Computed values

With PBE, we obtain for AgSbTe₂ (silver antimony ditelluride) (R3̄m, #166) (remark: doubtful) an electronic DOS in a window of about ±0.2 eV centered on the Fermi energy of 0.249 states/eV per atom.
Calculations on K₄BeP₂ (R3̄m, #166) with r2SCAN+rVV10 yield an atomic volume of 31.6 Å^3/atom. In experiments on it, the volume is 32.36 Å³/atom (diffraction).
Calculations on Si2GeSn (Pmm2) (+0.75% biaxial strain in the (001) plane) with rev-vdW-DF2 yield a lowest zone-center optical phonon frequency (negative if imaginary) of 75.42 cm^-1.
With r2SCAN, we obtain for Ti3Ni16Ru4P6 (I4mm) a mass per unit volume of 8.10 g/cc, an E_hull (compound itself excluded from the hull) of -2 meV per atom, a cohesive energy E_c of 5.18 eV/atom and a density of states at the Fermi level of 0.57 per eV per atom.
Calculations on P₂O₂F₄ (P2₁/m, #11) with r2SCAN+rVV10 yield a formation energy from the elements of -2.43 eV/atom.
Calculations on CuTaS3 (P21/m) with r2SCAN yield a magnetic moment per atom of 0.00 μB/atom.
Calculations on wurtzite CdTe (P63mc) with PBEsol yield a lowest zone-center optical phonon frequency (negative if imaginary) of 27.00 cm^-1, a lattice thermal conductivity (κ_xx + κ_yy + κ_zz)/3 at 300 K of 4.852 W m⁻¹ K⁻¹, a lattice thermal conductivity κ_⊥ (normal to c) at 300 K of 4.712 W m⁻¹ K⁻¹, a c-axis κ_lat at 300 K of 5.132 W m⁻¹ K⁻¹ and a mean phonon thermal conductivity κ_ph at 300 K, excluding phonon-isotope scattering of 4.927 W m⁻¹ K⁻¹. Experiment gives CdTe (F-43m) a thermal conductivity of 7.5 W/(m K) (300 K), a thermal conductivity of 0.06 W/(cm K), or 6 W/(m K) (300 K) and a thermal conductivity of 0.06 W/(cm K) (298 K, approximate value).
With PBE+D3(BJ), we obtain for a sheet of MoWS4 (Cm) (1 layer) a cleavage energy of 0.54 J/m2.
Calculations on TiVCN (P3m1, #156) with r2SCAN yield a ρ × λ (directional average) of 21.12 10⁻¹⁶ Ω m², a resistivity–mean free path product in the basal plane of 28.58 10⁻¹⁶ Ω m², a c-axis resistivity–mean free path product of 13.87 10⁻¹⁶ Ω m², a Poisson's ratio (Voigt–Reuss–Hill average) of 0.282, an isotropic aggregate V_P of 9.411 km/s and a transverse acoustic velocity v_T in polycrystalline form of 5.184 km/s.
Calculations on the Ba–O complex in 400-nm-thick Ga₁₈In₁₈N₃₆ with a doping concentration of 1×10¹⁷ cm⁻³ with SRH generation in a device model with HSE06 levels and capture coefficients yield a log10(J_dark) of -14.9 A/cm².
Calculations on CsPdF₆ (R3̄, #148) with r2SCAN yield a magnetic moment per atom of 0.12 μB/atom.
Calculations on Ba2IrH4 (I4/mmm) with r2SCAN yield a mass per unit volume of 6.22 g/cc, an E_hull (compound itself excluded from the hull) of -21 meV per atom, a cohesive energy E_c of 3.59 eV/atom and a density of states at the Fermi level of 0.27 per eV per atom.
Calculations on Ga₃AsSb₂ (I4̄m2, #119) with MACE-MPA-0 (machine-learned potential) yield an atomic volume of 27.7 Å^3/atom.
Calculations on KTlSnF₆ (P3m1, #156) with PBEsol yield an atomic volume of 16.1 Å^3/atom.
With revTPSS, we obtain for ZrTaC2 (P4/mmm) (remark: doubtful) an electronic DOS in a window of about ±0.4 eV centered on the Fermi energy of 0.282 states/eV per atom.
With r2SCAN, we obtain for Cs₂InSbI₆ (Fm3̄m, #225) a formation energy from the elements of -1.01 eV/atom.
With GW (G0W0 from PBE), we obtain for 2H-LiNbS₂ a calculated E_g of 1.06 eV.
Calculations on 2H-SnS2 (P-3m1) (-2% biaxial strain in the (0001) plane) with LDA (VWN) yield an electron effective mass m* of 0.36 m_0.
With PET-OMAD-S (machine-learned potential), we obtain for ScInAlN3 (P3m1) a Hill shear modulus of 119.5 GPa, a Hill-averaged Young's modulus of 301.2 GPa, a C11 of 388.1 GPa, a C12 of 135.9 GPa, a C13 of 101.8 GPa and a C33 of 429.7 GPa.
With LDA, we obtain for tetragonal zirconium(II) hydride (remark: doubtful) a mean carrier speed at the Fermi energy of 4.371 10⁵ m/s.
Calculations on Y₂Zn₃Sn (P3m1, #156) with r2SCAN yield a mass per unit volume of 6.38 g/cc, an E_hull (compound itself excluded from the hull) of 1 meV per atom, a cohesive energy E_c of 3.23 eV/atom and a density of states at the Fermi level of 0.16 per eV per atom.
With PBE, we obtain for Pt (Fm-3m) an atomic volume of 15.7 Å^3/atom. Experimentally, Pt (Fm-3m) has a volume of 15.09 Å³/atom (diffraction).
With PBEsol, we obtain for LiPdGa₂ (Fm3̄m, #225) a mass per unit volume of 7.455 g/cc, a nearest-neighbor distance averaged over all atoms of 2.635 angstrom, a lattice parameter along the a axis of 6.084 angstrom and an average Ga-site bond length (8 nearest neighbors) of 2.635 angstrom. As measured, LiPdGa2 (Fm-3m) has a = 6.055 Å (diffraction).
Calculations on ThIrZn (P-62m) with r2SCAN yield a formation energy from the elements of -0.80 eV/atom.